According to vdW-DF3-opt1, HfZr2STe5 (Cm) (+1% biaxial strain in the (001) plane, other dimensions held) has a calculated bandgap energy of 0.00 eV.

According to r2SCAN+rVV10, triclinic C$_{10}$H$_{10}$ClFN$_{2}$OS (P$\bar{1}$, No. 2) has a calculated bandgap energy of 2.90 eV.

According to HSE06, the (010) surface of Ti2Pd3 (Cmcm) (9.4 Å film) has a calculated bandgap energy of 0.00 eV.

According to DD-RSH-CAM+SOC, C6H14N2Te10 (P-1) has a calculated bandgap energy of 1.63 eV.

According to HSE06, tetragonal Ta$_{4}$AlW$_{5}$ (P4/mmm, No. 123) (under biaxial strain of +1.2% in the (100) plane) has a calculated bandgap energy of 0.00 eV.

At the r2SCAN+rVV10 level, orthorhombic TaNiSe$_{3}$ (Ama2, No. 40) shows a calculated bandgap energy of 0.00 eV.

At the HSE06 level, C7H14INaO6 (C2221) shows a calculated bandgap energy of 6.23 eV.

When AlH3 (R-3c) is measured, the optical gap is 3.72 eV (powder, UV-vis diffuse reflectance absorption edge). According to B3LYP, rhombohedral AlH$_{3}$ (R$\bar{3}$c, No. 167) has a calculated bandgap energy of 3.08 eV.

According to HSE06, trigonal W$_{3}$Se$_{2}$S$_{4}$ (P3m1, No. 156) has a calculated bandgap energy of 1.37 eV.

According to HSE06, orthorhombic BaCl$_{2}$ has a calculated bandgap energy of 6.29 eV.

According to r²SCAN, hexagonal LaPt$_{3}$In$_{3}$ (P6$_{3}$/m, No. 176) has a calculated bandgap energy of 0.00 eV.

At the HSE06 level, rhombohedral SrNiCuAl (R3m, No. 160) shows a calculated bandgap energy of 0.00 eV.

At the r²SCAN level, orthorhombic FrLi$_{2}$H$_{3}$ (Cmcm, No. 63) shows a calculated bandgap energy of 3.75 eV.

At the r2SCAN+U level, rhombohedral Ni$_{3}$Cr$_{4}$NbO$_{12}$ (R3, No. 146) shows a calculated bandgap energy of 0.16 eV.

At the HSE06 level, orthorhombic Ag$_{2}$InF$_{5}$ (Cmcm, No. 63) (under biaxial strain of -0.5% in the (010) plane) shows a calculated bandgap energy of 2.88 eV.

According to RS-DDH+SOC, orthorhombic Ba$_{3}$Ti$_{2}$O$_{7}$ (Fmm2, No. 42) (under uniaxial strain of -2.25% in the [010] direction, other dimensions fixed) has a calculated bandgap energy of 4.22 eV.